Computed values

* Al2 S1 Se2 in I4₁md, tetragonal: M06 computed direct gap Eg,dir 4.214 eV
* As2 Bi4 Se3 in P3̄m1, trigonal: HSE06+D3 computed direct gap Eg,dir 0.748 eV
* Ge9Si in I-4: HSE06 computed direct gap Eg,dir 1.112 eV
* Al2BAs3 in P3m1, +1% uniaxial strain along [0001]: MS2 computed direct gap Eg,dir 0.960 eV
* La1 O1 S1(110) surface in Cmce, orthorhombic, 5.4 Å film: r²SCAN computed direct gap Eg,dir 2.535 eV
* ordered Sb₂S₀.₅Se₁.₅Te in R3m, rhombohedral, -1% biaxial strain in the (0001) plane: HSE06+D3 computed direct gap Eg,dir 0.725 eV, orientationally averaged effective hole mass (harmonic average) 2.475 m₀, strain energy Es 1.741 meV atom⁻¹, average in-plane stress (tensile positive) -0.981 GPa
* Nb1 Se2 in I4₁/a, tetragonal: B1WC (remark: doubtful) computed direct gap Eg,dir 0.676 eV
* HfO2 in Pa-3, on the lattice of PtO2: HSE06 computed direct gap Eg,dir 6.540 eV, median of the optical transition energies 11.70 eV; vs measured: unstrained HfO2 (phase not stated): smallest direct gap 5.9 eV
* antifluorite Mg₂Ge: r²SCAN computed direct gap Eg,dir 1.688 eV; vs measured: smallest direct gap 1.64 eV (antifluorite, E0 transition at k = 0, tentative assignment, electroreflectance)
* ordered Cd₀.₂₅Zn₀.₇₅Te in P4̄m2, tetragonal, +1.6% biaxial strain in the (001) plane: HSE06 computed direct gap Eg,dir 1.898 eV
* Al1 Bi1 Te1 in Pnma, orthorhombic, on the lattice of InBiTe: HSE06 computed direct gap Eg,dir 1.118 eV
* C₈H₁₂N₄ in P1̄, triclinic: HSE06+D3 computed direct gap Eg,dir 4.923 eV
* ZrSi3C4 in Amm2, on the lattice of TiSi3C4: sX-LDA computed direct gap Eg,dir 2.143 eV
* ordered Mg₀.₂₅Hg₀.₇₅S in P4̄3m, cubic: HSE06 computed direct gap Eg,dir 1.357 eV
* C₂H₄N₂S₂ in P2₁/c, monoclinic: r2SCAN+D3(BJ) computed direct gap Eg,dir 2.484 eV
* S2 Sc1 in C2/m, monoclinic: r²SCAN computed direct gap Eg,dir 1.948 eV
* Cs2K2ZnBi2 in R-3m: HSE06 computed direct gap Eg,dir 1.150 eV
* Al2 As2 In1 Sb1 in I4̄m2, tetragonal: HSE03 computed direct gap Eg,dir 1.223 eV
* Ba1 Si2 in P4₃32, cubic, +1.2% biaxial strain in the (001) plane: HSE06 computed direct gap Eg,dir 0.377 eV, strain energy Es 2.235 meV atom⁻¹, average in-plane stress (tensile positive) 1.214 GPa; vs measured: Ba1 Si2 (Pnma): smallest direct gap 1.39 eV (film, 500 nm, 295 K, direct absorption edge from photocurrent spectrum)
* F1 O4 Sc2 Tl1 in C2/m, monoclinic: B3PW91 computed direct gap Eg,dir 3.676 eV
* ordered Ba₀.₅Sr₀.₅O₂ in Cmmm, orthorhombic, -1% biaxial strain in the (100) plane: HSE06 computed direct gap Eg,dir 4.189 eV
* Ag1 La3 O6 in P2/m, monoclinic: PBEsol0 computed direct gap Eg,dir 3.282 eV
* MgHg4SeTe4 in Imm2, at 4 GPa: r²SCAN (remark: doubtful: the gap is so narrow that the bands may be crossed or inverted) computed direct gap Eg,dir 0.143 eV
* CsLaS2O8 in P-3m1: HSE06 computed direct gap Eg,dir 6.790 eV
* antiperovskite Ca3SnO in Pm-3m, +1.5% biaxial strain in the (111) plane, other dimensions held: r²SCAN computed direct gap Eg,dir 0.181 eV
* beta-cristobalite SiO₂ in I4̄2d, tetragonal, +2% uniaxial strain along [110]: sX-LDA computed direct gap Eg,dir 7.307 eV; vs measured: unstrained SiO2 (P42/mnm): optical gap 8.75 eV (single crystal, 290 K, optical absorption threshold)
* Al2 B5 N6 P1 in R3m, rhombohedral: HSE12s (remark: doubtful) computed direct gap Eg,dir 2.231 eV
* cubic CdSe in F4̄3m, cubic, +3% biaxial strain in the (111) plane: MS2 computed direct gap Eg,dir 0.708 eV; vs measured: unstrained CdSe (zincblende, F-43m): band gap 1.7 eV (300 K)
* antifluorite Mg₂Si, +1.5% shear strain between [001] and [110]: HSE12 computed direct gap Eg,dir 2.725 eV; vs measured: unstrained Mg2Si (Fm-3m): smallest direct gap 2.17 eV
* Sr2CoVO6 in Fm-3m: HSE12 computed direct gap Eg,dir 3.155 eV
* B2 In1 Lu1 O6 in R3̄, rhombohedral: HSE06 computed direct gap Eg,dir 6.120 eV
* ordered CdS₀.₂₅Se₀.₂₅Te₀.₅ in R3m, rhombohedral: DSH+SOC computed direct gap Eg,dir 0.903 eV